Measurements on BN (hexagonal (layered), P63/mmc) find a smallest direct gap of 6.42 eV (film, 300 K, photocurrent excitation spectroscopy). Calculations on wurtzite BN (at p = 10 GPa) with GW (G0W0@PBEsol) yield a calculated smallest direct gap of 10.41 eV. With PBE, we obtain for Ba2SnTiO6 (space group P4/mmm) (+1% biaxial strain in the (110) plane, other dimensions held) a calculated smallest direct gap of 1.964 eV. Calculations on a two-dimensional structure of InSe (2L, θ = 180°, Se-over-hollow registry) with SCAN yield a calculated smallest direct gap of 1.317 eV. With GW (G0W0@PBEsol), we obtain for MoSi2-type Al2Os ((110) plane strained biaxially by -1%) a calculated smallest direct gap of 1.932 eV. With PBE, we obtain for 2H-Si0.5Ge0.5 ((0001) plane strained biaxially by +1.2%) a calculated smallest direct gap of 0.162 eV. When GaAs (sphalerite, F-43m) at ambient pressure is measured, the band gap is 1.42 eV (298 K). With PBE+D3, we obtain for zinc-blende GaAs (space group F-43m) (at 3 GPa) a calculated smallest direct gap of 0.536 eV. In the lab, SiO2 (P42/mnm) shows an optical gap of 8.75 eV (single crystal, 290 K, optical absorption threshold). Calculations on quartz (SiO2) (space group P3_121) with LDA yield a calculated smallest direct gap of 6.128 eV. With rev-vdW-DF2, we obtain for ordered Hf0.5Ti0.5O2 (space group P-42_1m) (uniaxial strain ∥ [100]: -0.5%) a calculated smallest direct gap of 2.345 eV. With PBEsol0, we obtain for ordered Ge0.5Si0.5O2 (space group P2) a calculated smallest direct gap of 6.835 eV. In experiments on bulk Si (Fd-3m), the smallest direct gap is 3.4 eV (300 K). Calculations on the diamond cubic Si (001) surface (21.8 Å film with H-terminated surfaces) with HSE06@PBE yield a calculated smallest direct gap of 1.397 eV. Calculations on Li2CaPbO4 (space group I-42m) (on the lattice of Li2CaGeO4) with LAK yield a calculated smallest direct gap of 2.341 eV. Experimentally, unstrained ZnO (zinc blende, F-43m) has a band gap of 3.27 eV. Calculations on ZnO (space group F-43m) (+2.4% biaxial strain in the (001) plane, other dimensions held) with GW (G0W0@LDA) yield a calculated smallest direct gap of 1.952 eV. With PBEsol, we obtain for Ti2ZrBa3O9 (space group P4/mmm) (same cell size and shape as Pb3ZrTi2O9) a calculated smallest direct gap of 1.980 eV. Experimentally, ZnTe (P63mc) has a band gap of 2.3 eV (nanostructure, micro-photoluminescence of single nanowires at room temperature). Calculations on wurtzite ZnTe (space group P63mc) with HSE06@PBE yield a calculated smallest direct gap of 2.245 eV. With HSE06@PBE, we obtain for NaZnP (space group F-43m) a calculated smallest direct gap of 1.435 eV. Calculations on a two-dimensional structure of WSSe with PBE0@PBE yield a calculated smallest direct gap of 2.907 eV.